Q: What does DD-RSH-CAM give for an O vacancy defect (Vac_O) in Al3GaO6 [R-3] (18f site at (0.0, 0.31, 0.13)) (remark: further charges may be stable)?
A: The double donor level (+2/+1) above Ev is 4.89 eV, the double donor level (+2/+1) below Ec is 3.83 eV, the donor level (+1/0) above Ev is 5.30 eV and the donor level (+1/0) below Ec is 3.42 eV.

Q: What does r2SCAN+rVV10 give for La8PTe4S3 [R-3m]?
A: The absorption cross section per unit volume of a small sphere in water from 400 to 700 nm is 16 μm²/μm³ and the absorption cross section per unit volume of a small sphere in water from 700 to 1350 nm is 18 μm²/μm³.

Task: estimate the r²SCAN result for Ba(OCN)I [Pnma].
Answer: static relative permittivity 7

Task: estimate the r²SCAN result for NiCuSn2 [Pmma].
Answer: average volume per atom 18 A^3/atom

Q: What does HSE06 give for GaOF [P41212]?
A: The Nv*K* for holes (HSE06) is 1.2, the smallest principal hole effective mass (HSE06) is 2.58 m_0, the HSE06-calculated hole mass mh along the highest-mass direction is 12.33 m_0, the minimum vertical separation between the two highest valence bands near the VBM (HSE06) is 0.05 eV, the assured p-type complexity factor at the HSE06 level is 1.2 and the assured valence-band density of states effective mass at the HSE06 level is 3.27 m_0.

Task: estimate the r2SCAN+rVV10 result for La(H2PO2)3·H2O [P-1].
Answer: K0 26 GPa

Q: What does r²SCAN give for Y6Ir2In [Immm]?
A: The electronic density of states at the Fermi level N(EF) is 0.70 per eV per atom.

Q: What does r²SCAN give for Zr4PdN2 [Cmcm]?
A: The Vzz(N) is -0.19 ×10²¹ V/m², the asymmetry parameter η of the N EFG tensor is 0.90, the N NQCC (absolute value) is 0.092 MHz and the highest ν_NQR(N) is 0.090 MHz.

Q: What does r²SCAN give for Ga2Au2MgBa [P-3m1]?
A: The real dielectric function ε1(633 nm) is -0.09 and the imaginary relative permittivity (2nk) at 633 nm is 15.

Task: estimate the r²SCAN result for rock salt SrO.
Answer: average volume per atom 17 A^3/atom
Experiment gives SrO (Fm-3m) a volume of 17.18 Å³/atom (diffraction).

Task: estimate the r²SCAN result for Pd4GeSe8 [R-3m].
Answer: imaginary dielectric function ε2 (interband only) at 3 eV 12 and imaginary dielectric function ε2 (interband only) at 5 eV 4.7

Task: estimate the r2SCAN+rVV10 result for PdSr2Sb3 [Pmm2].
Answer: average volume per atom 30 A^3/atom

Q: What does HSE06 give for a (001) slab of BiCaO2F [P21/m] (Bi termination above O, from the bulk band edges)?
A: The surface ionization energy is 5.0 eV.

Q: What does r2SCAN+rVV10 give for C24H30Ho2O18P6 [P-1]?
A: The mean net atomic charge of Ho from Bader analysis is 2.34 e, the mean net atomic charge of H from Bader analysis is 0.18 e, the mean net atomic charge of C from Bader analysis is -0.20 e, the mean net atomic charge of P from Bader analysis is 3.66 e and the mean net atomic charge of O from Bader analysis is -1.52 e.

Task: estimate the DD-RSH-CAM result for F vacancy in Hg2(AsO4)F [C2/c].
Answer: donor level (+1/0) above Ev 3.72 eV and donor level (+1/0) below Ec 0.03 eV

Task: estimate the r²SCAN result for Y2MgC [P63/mmc].
Answer: intraband plasma frequency 1.77 eV, rms band velocity at the Fermi level 2.60 ×10⁵ m/s, ρλ 44.1 ×10⁻¹⁶ Ω m², minimum unscreened plasma frequency 1.39 eV, highest plasma frequency ωp in any direction 1.94 eV and resistivity × MFP along the best axis 40.0 ×10⁻¹⁶ Ω m²